cubic diamond (C) was studied in PET-OMAD-S (machine-learned potential), where its mean linear thermal expansion coefficient at 300 K equals 1.263 10⁻⁶/K, its mean Grüneisen parameter at 300 K equals 0.834, its heat capacity at constant pressure at 300 K equals 6.519 J/(mol K) and its entropy at 298.15 K equals 2.455 J/(mol K). In the lab, C (Fd-3m) shows a linear thermal expansion coefficient of 1 10⁻⁶/K (293 K, selected literature value), a Grüneisen parameter of 1.1 (diamond, 293 K, from expansion), a heat capacity of 6.07 J/(mol K) (diamond, 298 K) and a standard entropy of 0.5829 cal/(mol K) (diamond, 298 K).

zinc-blende Si0.5Ge0.5 was studied in DFT-PBEsol, where its mean linear thermal expansion coefficient at 300 K equals 4.134 10⁻⁶/K, its mean Grüneisen parameter at 300 K equals 0.599, its heat capacity at constant pressure at 300 K equals 21.59 J/(mol K) and its entropy at 298.15 K equals 25.63 J/(mol K).

fluoroperovskite CsCaF3 was studied in PET-OMAD-S (machine-learned potential), where its lowest optical phonon at the zone centre (negative if imaginary) equals 83.69 cm⁻¹, its mean linear thermal expansion coefficient at 300 K equals 18.60 10⁻⁶/K, its mean Grüneisen parameter at 300 K equals 1.400, its heat capacity at constant pressure at 300 K equals 117.25 J/(mol K) and its entropy at 298.15 K equals 170.65 J/(mol K).

Within PET-OMAD-S (machine-learned potential), pyrite-type RuSe2 (at 6 gigapascals) is found to have a lowest optical phonon at the zone centre (negative if imaginary) of 136.1 cm⁻¹, a mean linear thermal expansion coefficient at 300 K of 6.508 10⁻⁶/K, a mean Grüneisen parameter at 300 K of 1.513, a heat capacity at constant pressure at 300 K of 68.52 J/(mol K) and an entropy at 298.15 K of 77.79 J/(mol K). As measured, RuSe2 (Pa-3) at ambient pressure has a linear thermal expansion coefficient of 8.87 10⁻⁶/K (powder, 298 K, X-ray diffraction) and a heat capacity of 69.87 J/(mol K) (298.15 K, adiabatic calorimetry). As measured, RuSe2 (pyrite type, Pa-3) at ambient pressure has a standard entropy of 81.6 J/(mol K) (298 K).

Within PBEsol, harmonic, at constant volume, Ac3RuIr2Sn3 (P-62m, #189) is found to have a harmonic heat capacity at 298 K by PBEsol of 219.6 J/(mol K).

Within r²SCAN, harmonic, at constant volume, ThPa3Co4Sn4 (P-43m, #215) is found to have a harmonic heat capacity at 298 K by r2SCAN of 290 J/(mol K).

Within DFT-PBEsol, AlRh (R-3m) is found to have a mean linear thermal expansion coefficient at 300 K of 8.663 10⁻⁶/K, a mean Grüneisen parameter at 300 K of 1.959, a heat capacity at constant pressure at 300 K of 45.44 J/(mol K) and an entropy at 298.15 K of 50.54 J/(mol K).

rock-salt CsBr (Fm-3m, #225) was studied in DFT-PBEsol, where its mean linear thermal expansion coefficient at 300 K equals 38.27 10⁻⁶/K, its mean Grüneisen parameter at 300 K equals 1.642, its heat capacity at constant pressure at 300 K equals 52.34 J/(mol K) and its entropy at 298.15 K equals 116.94 J/(mol K). Measurements on CsBr (CsCl type, Pm-3m) find a Grüneisen parameter of 2.008 (single crystal, 286 K, ultrasonic pulse). Measurements on CsBr (Pm-3m) find a linear thermal expansion coefficient of 47.9 10⁻⁶/K (293 to 323 K) and a heat capacity of 51.76 J/(mol K) (298 K). Measurements on CsBr (cubic, Pm-3m) find a standard entropy of 117 J/(mol K).

wurtzite CdSe (P63mc) was studied in DFT-PBEsol, where its lowest optical phonon at the zone centre (negative if imaginary) equals 29.82 cm⁻¹, its mean linear thermal expansion coefficient at 300 K equals 3.408 10⁻⁶/K, its thermal expansion coefficient across the c axis at 300 K equals 3.853 10⁻⁶/K, its mean Grüneisen parameter at 300 K equals 0.377, its heat capacity at constant pressure at 300 K equals 48.18 J/(mol K) and its entropy at 298.15 K equals 86.56 J/(mol K). As measured, it has a linear thermal expansion coefficient of 3.8 10⁻⁶/K (300 K), a linear thermal expansion coefficient of 3.7 10⁻⁶/K (wurtzite, in the basal plane, 300 K), a heat capacity of 49.43 J/(mol K) (α, 298 K) and a standard entropy of 84.5 J/(mol K) (α, single crystal, 298.15 K, vapour pressure).

Within DFT (LDA), AlB2-type ZrB2 (at 10 gigapascals) is found to have an entropy at 298.15 K of 32.49 J/(mol K). In experiments on ZrB2 (P6/mmm) at ambient pressure, the standard entropy is 35.94 J/(mol K) (298.15 K, adiabatic calorimetry).

PbMgO3 (R3c, #161) was studied in PBEsol, quasi-harmonic to first order, at constant pressure, with the electrons' part, if any, where its heat capacity at constant pressure at 300 K by PBEsol equals 101.0 J/(mol K).

IrPS (Pmn2_1, #31) (temperature: 300) was studied in self-consistent phonons (a learned potential corrected by PBEsol, on DFT's structure as the potential relaxed it when warm), where its vibrational entropy at 300 K by SCPH in a potential corrected to PBEsol equals 61.8 J/(mol K) and its temperature from which it is stable by SCPH in a potential corrected to PBEsol equals 0.0 K.

Within PBEsol, quasi-harmonic to first order, at constant pressure, with the electrons' part, if any, Ta6Ni16Si7 G phase is found to have a heat capacity at constant pressure at 300 K by PBEsol of 667 J/(mol K).

Within DFT-PBEsol, rutile-type SiO2 is found to have a mean linear thermal expansion coefficient at 300 K of 4.315 10⁻⁶/K, a mean Grüneisen parameter at 300 K of 1.242, a heat capacity at constant pressure at 300 K of 42.51 J/(mol K) and an entropy at 298.15 K of 24.954 J/(mol K). Experimentally, it has a linear thermal expansion coefficient of 8 10⁻⁶/K (stishovite, along a, 291 to 773 K), a Grüneisen parameter of 1.68 (polycrystal, 298 K, thermal Gruneisen parameter from measured heat capacity), a heat capacity of 42.2 J/(mol K) (stishovite, 298 K, assessed from experimental data) and a standard entropy of 6.13 cal/(mol K) (stishovite, 298 K).

AlB2-type YB2 (P6/mmm) (at 4 GPa) was studied in DFT-PBEsol, where its entropy at 298.15 K equals 44.79 J/(mol K).

Ti5VSb2 (P-4m2, #115) (double counting: fixed, kelvin: 600) was studied in PBEsol+DMFT at 600 K with a fixed double counting, where its magnetic ions' share of the states at the poorer edge of the gap by DMFT, taken as 0 if there is no gap or a wide band sets it equals 0.0 % and its electronic heat capacity coefficient by DMFT equals 51.2 mJ/(mol K²).